Reported measurements

When Sn (white, I41/amd, 4 atoms per cell) is measured, the conventional cell volume is 108 Å³, or 27.00 Å³ per atom.

Researchers measured TaAg7S6 (Pc, Z = 2, diffraction) and found that its conventional cell volume is 581.5 Å³, or 20.77 Å³ per atom.

When Li8SnO6 (R-3, hexagonal axes, 45 atoms per cell, diffraction) is measured, the conventional cell volume is 394.7 Å³, or 8.77 Å³ per atom.

When Bi2Te (P-3m1, 9 atoms per cell, 295 K, synchrotron powder XRD) is measured, the conventional cell volume is 309.9 Å³, or 34.44 Å³ per atom.

When Ca4Si6Pb6Cl2O21 (P63/m, Z = 2, diffraction) is measured, the conventional cell volume is 1168 Å³, or 14.97 Å³ per atom.

Researchers measured AlH10N2OF5 (Pbcn, Z = 4, diffraction) and found that its conventional cell volume is 642.5 Å³, or 8.45 Å³ per atom.

Researchers measured MgAl2O4 (cubic spinel, Fd-3m, Z = 8, ceramic, 300 K, powder XRD) and found that its conventional cell volume is 528.5 Å³, or 9.44 Å³ per atom.

Researchers measured LiAlTe2 (P3m1, Z = 1, single crystal, single-crystal X-ray diffraction) and found that its conventional cell volume is 123.4 Å³, or 30.85 Å³ per atom.

When Zr5P7Pd9 (Amm2, 42 atoms per cell, diffraction) is measured, the conventional cell volume is 653.7 Å³, or 15.57 Å³ per atom.

Researchers measured K2Mg2(SO4)3 (langbeinite, P213, 76 atoms per cell) and found that its conventional cell volume is 976.2 Å³, or 12.84 Å³ per atom.

When H15IrPtN5Cl5 (Pnma, Z = 4, 294 K, diffraction) is measured, the conventional cell volume is 1271 Å³, or 11.76 Å³ per atom.

When Ba4In2Te2S5 (P4/mbm, Z = 2, X-ray diffraction at room temperature) is measured, the conventional cell volume is 772.8 Å³, or 29.72 Å³ per atom.